orthorhombic cadmium zinc sulfide (CdZn$_3$S$_4$) (space group Pmn2$_1$)
functional: r2SCANh
calculated bandgap: 3.02 eV
expt.: Cd0.25Zn0.75S (alloy, P63mc): band gap 3.2 eV (film, optical absorption)